Computed values

rock-salt GeS [Fm-3m] | r²SCANh | mean atomic volume: 19.7 Å³/atom; vs experiment: GeS (Pnma): volume 20.48 Å³/atom (diffraction)
MgNH [P6/m, hexagonal], substitutional oxygen on the nitrogen site (O(N)), Wyckoff position 6j (0.14, 0.63, 0) | DD-RSH-CAM | (+/−) charge transition level above the VBM: 4.23 eV | (+/−) charge transition level below the CBM: 1.03 eV
HgIn2TeSe3 [Cm, monoclinic] | mBEEF | E_form: -0.47 eV/atom
LuNi4B [P6/mmm], (0001) surface | RPBE | RPBE-calculated hydrogen adsorption energy ΔE_H*: -0.71 eV